Computed values

When Ga2CS [R3m] (+1% uniaxial deformation along [0001]) is calculated with GGA-PBE (remark: doubtful), the static dielectric constant ε_0 is 13.
We ran r²SCAN on CsRbNb2Cl6 [Fm-3m] and found that its theoretical density is 3.77 g/cc, its formation energy ΔE_cp relative to the most competing phases is 193 meV per atom and its E_coh is 3.83 eV atom⁻¹.
We ran r2SCAN+U on Ba4Ni3O9 [P-6m2] and found that its theoretical density is 6.26 g/cc and its formation energy ΔE_cp relative to the most competing phases is 62 meV per atom.
We ran PET-MAD-S 1.6 (machine-learned potential) on Ga3AlN3P [P3m1] (under +1.5% shear between [11-20] and [1-100]) and found that its E_strain is 0.693 meV per atom and its shear stress is 1.137 GPa.
When rutile osmium dioxide is calculated with DFT-LDA, the density of electronic states g(E) within roughly 0.2 eV on either side of the Fermi level is 0.479 states/eV per atom.
We ran PBEsol+DMFT at 600 K, paramagnetic on spinel magnesium manganite [I4_1/amd] (double counting: following, kelvin: 600) and found that its theoretical paramagnetic-phase band gap from dynamical mean-field theory is 2.3 eV, its largest screened local moment along one axis from paramagnetic DMFT is 3.9 Bohr magnetons and its largest unscreened (instantaneous) local moment along one axis within DMFT is 3.98 Bohr magnetons.
When TaNbCN [Pmm2] is calculated with MACE-MPA-0 (machine-learned potential), the enthalpy of formation is -0.6 eV atom⁻¹.
When BaMgO2 [P3_121] is calculated with r2SCAN+rVV10, the theoretical density is 4.79 g/cc, the formation energy ΔE_cp relative to the most competing phases is 68 meV per atom and the E_coh is 5.30 eV atom⁻¹.
As measured, NaNiO2 (monoclinic Jahn-Teller distorted layered structure, C2/m) has an ordered moment of 1 μB (powder, for Ni, neutron diffraction). When NaNiO2 (sodium nickelate) [Cmcm] (antiferromagnetic order between adjacent (010) planes) is calculated with GGA-PBEsol, the highest spin moment of any atom is 0.677 Bohr magnetons and the energy with respect to the ferromagnetically initialized state is 23.92 meV per Ni atom.
We ran PET-OMat on CaHo3C [Pm-3m] and found that its (∂P/∂T)_V at room temperature (MLIP) is 2.80 MPa/K.
We ran GGA-PBEsol on the (110) surface of CsKMnH6 [F-43m] (9.0 Å film) and found that its conduction band minimum below the vacuum level is 3.3 eV.
When CaSn(BO3)2 (R-3) is measured, the volume is 10.96 Å³/atom (diffraction). When CaSn(BO3)2 [R-3] is calculated with r2SCAN+rVV10, the cell volume per atom is 11 Å³/atom.
We ran r²SCAN on the point defect Bi_Se (next to 3 W) in WTaSe2Te2 [P3m1] (substitution level 1/8) (remark: doubtful) and found that its density of electronic states g(E) within roughly 0.4 eV on either side of the Fermi level is 0.483 states/eV per atom.
We ran r2SCAN+SOC on HfTaCu2 [P-6m2] and found that its theoretical band gap E_g is 0.0 eV.
When BaMoO3 [P4/mmm] is calculated with r2SCAN+U, the cell volume per atom is 14 Å³/atom.
When PmTiSbO6 [P312] is calculated with r²SCAN, the enthalpy of formation is -2.8 eV atom⁻¹.
When NaLuO2 [R-3m] is calculated with r²SCAN, the effective electron mass m_n* in the direction of lowest mass is 0.39 m_e, the electron effective mass in the heaviest direction is 0.43 m_e, the electron density-of-states effective mass is 0.39 m_e, the energy separation to the next conduction band at the CBM is 2.60 eV, the minimum CB to CB+1 separation ΔE_min around the CBM is 2.44 eV and the minimum eigenvalue of the hole effective-mass tensor is 1.39 m_e.
We ran GGA-PBEsol on C15 LaRh2 [Fd-3m] and found that its electron-phonon coupling constant λ is 0.299 and its electron mean free path λ (300 K) is 6.750 nm.
We ran r2SCAN+rVV10 on Cd3MnTe4 [I-42m] and found that its theoretical minimum direct energy gap is 1.49 eV.
We ran GGA-PBE on Ta2WOs3Si3 [Ima2] and found that its theoretical density is 15.02 g/cc, its E_coh is 7.45 eV atom⁻¹ and its DOS at E_F is 0.55 per eV per atom.
We ran GGA-PBE on Ti2TaNbRu4 [P4/mmm] ((001) biaxial strain, ε = +1.6%) and found that its theoretical band gap E_g is 0.0 eV.
When Th2Tl [I4/mcm] is calculated with PBEsol with the coupling to phonons, the linear specific heat coefficient is 8.85 mJ/(mol K²).
When Pr2Fe2O3S2 [I4/mmm] is calculated with r²SCAN (remark: 4f levels left out), the theoretical minimum direct energy gap is 0.70 eV.
When GaSe doped to 10^17.6 cm⁻³ with zinc and grown at 900 °C with the anion chemical potential a fraction 1 of the way from the anion-poor to the anion-rich limit is calculated with VASP (PBEsol with hybrid band edges), the log10 of the hole concentration in cm⁻³ is 15.45 and the thermodynamic supersaturation is -0.203 eV.
We ran HSE on Li3TlTiSe4 [P-43m] and found that its theoretical band gap E_g is 3.1 eV.
We ran GGA-PBE on W3B16 [P3m1] and found that its cell volume per atom is 8 Å³/atom.
We ran WC on CaBe2Sb2 [P-3m1] (remark: doubtful: the gap is so narrow that the bands may be inverted) and found that its hole effective mass m_h* harmonically averaged over directions is 0.178 m_e.
We ran r2SCAN+rVV10 on AgCrP2Se6 [P-31c] and found that its theoretical minimum direct energy gap is 1.06 eV.
We ran evGW0 on thortveitite-type zinc diphosphate and found that its theoretical band gap E_g is 7.5 eV.
Measurements on Tm2S3 (R-3c) find a volume of 24.11 Å³/atom (diffraction). When Tm2S3 [R-3c] is calculated with HSE, the cell volume per atom is 24 Å³/atom.
We ran TASK on half-Heusler TiNiSi and found that its conduction-band effective mass is 0.90 m_e.
We ran HSE06@PBE on BeZnSeTe [R3m] (+1% uniaxial deformation along [0001]) and found that its theoretical band gap E_g is 2.3 eV.